Calculated properties

- body-centered cubic vanadium: DFT-PBEsol volume 12.9 Å³/atom [measured: volume = 13.85 Å³/atom (diffraction)]
- BaPdTeO6 (P312), (0001) surface: band alignment in G0W0 (on r2SCAN's bands) surface ionisation energy by G0W0 4.70 eV, surface electron affinity by G0W0 at the most stable face 1.10 eV
- NaSbSe$_{2}$ (C2/c): r2SCAN+rVV10 volume 26.5 Å³/atom
- K-Hg-Bi compound K$_{4}$HgBi$_{2}$ (R$\bar{3}$m): DFT-PBE density 3.81 g/cm³, energy above competing phases -34 meV/atom, cohesive energy 1.64 eV/atom
- CdMg$_{2}$S$_{3}$ (cadmium magnesium sulfide) (I$\bar{4}$m2): PBE0@PBE calculated band gap 4.19 eV
- ordered Hf$_{0.5}$Ti$_{0.5}$VN$_{2}$ (P2/m), +2% biaxial strain in the (001) plane: GFN1-xTB (tight binding) (remark: doubtful: it relaxed to a cell whose proportions differ from the given one's by over 8%) energy relative to the unstrained cell 6.886 meV/atom, mean in-plane stress, positive in tension 6.151 GPa
- Hg$_{3}$AsS$_{4}$Cl (R3m): r2SCAN+rVV10 calculated band gap 1.87 eV [measured: Hg3AsS4Cl (P63mc): band gap = 2.41 eV (optical absorption)]
- Ru-Pt-Ag-Ti compound RuPtAgTi (F$\bar{4}$3m): DFT-PBEsol density of states within about 0.2 eV of the Fermi level 1.068 states/eV per atom, mean Fermi velocity 2.372 10⁵ m/s, elastic constant C11 213.1 GPa, elastic constant C12 214.5 GPa, elastic constant C44 93.58 GPa, Drude plasma energy (mean over directions) 4.067 eV
- Ca$_{3}$PtN (calcium platinum nitride) (Pm$\bar{3}$m), (110) surface plane: r2SCAN+rVV10 surface energy 0.89 J/m2
- HfO2: polar orthorhombic HfO2 with 2 H added, in charge state +2, structure 782548: DFT-r2SCAN energy from the start -0.81 eV
- BeZnSTe (R3m): HSEsol calculated band gap 1.68 eV
- GaAl3As4 (P3m1): DFT-PBE electron effective mass 0.08 m_e
- Ti-Ni-Ga compound TiNi$_{8}$Ga (P4/m): r2SCAN+rVV10 volume 11.0 Å³/atom
- Ti$_{2}$B$_{2}$H$_{3}$ (R$\bar{3}$m): DFT-r2SCAN formation energy -0.57 eV/atom
- GdMgPt (P-62m): DFT-r2SCAN largest atomic moment 7.17 μB, magnetisation 1.36 T, size of the spin polarisation at Fermi level 27 %, lead of parallel spins over the best other order 5 meV per magnetic atom [measured: saturation moment per atom = 2.407 μB (saturation magnetization)]
- CsScO2 (P63/mmc): DFT-r2SCAN shear modulus 54 GPa, Young's modulus 139 GPa
- KNaPdC2 (P3m1): DFT-r2SCAN magnetic moment 0.00 μB/atom
- Sr-Au compound SrAu$_{2}$ (P6/mmm): r2SCAN+rVV10 density 10.74 g/cm³, energy above competing phases 10 meV/atom, cohesive energy 3.93 eV/atom, states at Fermi level 0.29 per eV per atom
- CsYCdSe$_{3}$ (cesium yttrium cadmium selenide) (Cmcm), gap: own, wavelength: 589, thickness: 500: r2SCAN+rVV10 with independent particles and r2SCAN+rVV10's gap, where absorption reaches 1 per μm photon energy at which absorption reaches 1 per μm 2.77 eV
- CdCl2-type nickel chloride, -3% biaxial strain in the (0001) plane, other dimensions held: vdW-DF-C09 calculated band gap 0.58 eV [measured: unstrained NiCl2 (R-3m): band gap = 4.7 eV (single crystal, 100 K, photoconductivity)]
- Li-Ba-Sn compound Li$_{2}$BaSn (Fm$\bar{3}$m): r2SCAN, harmonic lowest optical phonon at Γ (negative if imaginary) by r2SCAN 79 cm⁻¹, highest phonon at Γ without the LO shift by r2SCAN 248 cm⁻¹, lowest phonon among the waves that double the cell (negative if imaginary) by r2SCAN 25 cm⁻¹, most imaginary phonon (negative, or 0 if there is none) by r2SCAN 0 cm⁻¹, top of the phonon spectrum by r2SCAN 270 cm⁻¹, mean phonon frequency by r2SCAN 158 cm⁻¹
- MgTi2Cu2P4 (P-3m1): DFT-r2SCAN density 4.38 g/cm³, energy above competing phases 25 meV/atom, cohesive energy 4.36 eV/atom, states at Fermi level 0.24 per eV per atom
- lanthanum lutetium oxide (R$\bar{3}$): r2SCANh calculated least direct gap 5.60 eV, density 7.77 g/cm³ [measured: LaLuO3 (perovskite, Pnma): optical gap = 5.6 eV]
- magnesium boron nitride (P$\bar{6}$m2): r2SCANh magnetic moment 0.00 μB/atom